First-principles data

Compound, Space group, Theory, Result, measured
eitelite Na2Mg(CO3)2, -, HSE06, c33 98.2 GPa; c44 21.7 GPa; c66 65.3 GPa, -
dhcp lanthanum, "P63/mmc, #194", HSEsol, c33 50.2 GPa; c44 13.6 GPa; c66 14.1 GPa, -
cubic barium fluoride, -, SCAN, c33 94.4 GPa; c44 25.6 GPa; c66 25.6 GPa, "C44 25.68 GPa (single crystal, 298 K)"
RuCu2Al3, "P-3m1, #164", r²SCAN, "c33 309.4 GPa; c44 55.80 GPa; ν (Hill average) 0.304; polycrystalline P-wave velocity 6.287 km s⁻¹; speed of sound (shear waves, polycrystal) 3.334 km s⁻¹; elastic Debye temperature θ_D 471.5 K", -
Ni3Sn4, "C2/m, #12", rev-vdW-DF2, c33 167 GPa; c44 61.9 GPa; c66 47.6 GPa, -
Sc5HfAg4, P4/mmm, r²SCAN, "c33 115.3 GPa; c44 50.92 GPa; ν (Hill average) 0.309; polycrystalline P-wave velocity 4.500 km s⁻¹; speed of sound (shear waves, polycrystal) 2.364 km s⁻¹; elastic Debye temperature θ_D 287.2 K", -
Ba3Mg2Zn, "P4/mmm, #123", PBEsol, "c33 27.33 GPa; c44 19.53 GPa; Drude plasma energy ħω_p averaged over directions 3.892 eV; ħω_p,ab 4.032 eV; unscreened plasma frequency along c 3.597 eV; (ρλ)_avg over directions 17.38 10⁻¹⁶ Ω m²", -
ilmenite ferrous titanate, "R-3, #148", vdW-DF2, c33 217 GPa; c44 44.6 GPa; c66 68.5 GPa, -
rocksalt ytterbium monophosphide, -, revPBE, c33 151 GPa; c44 24.1 GPa; c66 24.1 GPa, "C44 62 GPa (NaCl structure, single crystal, Brillouin scattering)"
Ag2Cu2TiS4, I-42m, r²SCAN, "c33 92.94 GPa; c44 15.77 GPa; ν (Hill average) 0.345; polycrystalline P-wave velocity 4.413 km s⁻¹; speed of sound (shear waves, polycrystal) 2.147 km s⁻¹; elastic Debye temperature θ_D 265.4 K", -
bcc iron, -, RPBE, c33 248 GPa; c44 84.0 GPa; c66 84.0 GPa, "C44 112 GPa (α, single crystal, 293 K, ultrasonic)"
La2PtNi3, "R-3m, #166", HISS, "c33 162.8 GPa; c44 31.11 GPa; ν (Hill average) 0.372; polycrystalline P-wave velocity 3.971 km s⁻¹; speed of sound (shear waves, polycrystal) 1.792 km s⁻¹; elastic Debye temperature θ_D 232.7 K", -
dolomite (calcium magnesium carbonate), -, RPBE, c33 97.5 GPa; c44 31.8 GPa; c66 56.2 GPa, "C33 115 GPa (Brillouin scattering), C44 39.8 GPa (ultrasonic)"
Na2NiCuAs2, "P-6m2, #187", HSE06, "c33 38.91 GPa; c44 16.16 GPa; ν (Hill average) 0.325; polycrystalline P-wave velocity 4.046 km s⁻¹; speed of sound (shear waves, polycrystal) 2.058 km s⁻¹; elastic Debye temperature θ_D 253.2 K", -
K2AuBr4, P4/mmm, r²SCAN, "c33 21.95 GPa; c44 6.11 GPa; ν (Hill average) 0.272; polycrystalline P-wave velocity 2.349 km s⁻¹; speed of sound (shear waves, polycrystal) 1.314 km s⁻¹; elastic Debye temperature θ_D 134.2 K", -
ferroelectric LN, "R3c, #161", HSE06, c33 243 GPa; c44 55.6 GPa; c66 72.2 GPa, "C33 242 GPa (single crystal, 298 K), C44 59.65 GPa (single crystal, 299 K), C66 75 GPa (single crystal, from (c11-c12)/2)"
cubanite (CuFe2S3), Pnma, r2SCANh, c33 110 GPa; c44 24.8 GPa; c66 18.7 GPa, -
Zr3Al, Pm-3m, rev-vdW-DF2, c33 152 GPa; c44 76.3 GPa; c66 76.3 GPa, -
aluminium oxyhydroxide (AlO(OH)), "Pmn21, #31", HSEsol, c33 390 GPa; c44 186 GPa; c66 139 GPa, -
HfSnSe2Te2, "P3m1, #156", rVV10, c33 33.89 GPa; c44 6.41 GPa; ν (Hill average) 0.317, -
orthorhombic dinickel silicide, -, revTPSS, c33 379 GPa; c44 70.2 GPa; c66 77.0 GPa, -
gadolinium calcium oxyborate (Ca4GdO(BO3)3), "Cm, #8", LAK, c33 170 GPa; c44 31.4 GPa; c66 54.8 GPa, -
Na2Li2BaP2, "R-3m, #166", PBEsol, "c33 60.84 GPa; c44 25.03 GPa; ν (Hill average) 0.200; polycrystalline P-wave velocity 5.051 km s⁻¹; speed of sound (shear waves, polycrystal) 3.095 km s⁻¹; elastic Debye temperature θ_D 363.9 K", -
V5CuCo4, P4/mmm, r²SCAN, "c33 330.6 GPa; c44 110.2 GPa; ν (Hill average) 0.365; polycrystalline P-wave velocity 6.315 km s⁻¹; speed of sound (shear waves, polycrystal) 2.911 km s⁻¹; elastic Debye temperature θ_D 431.2 K", -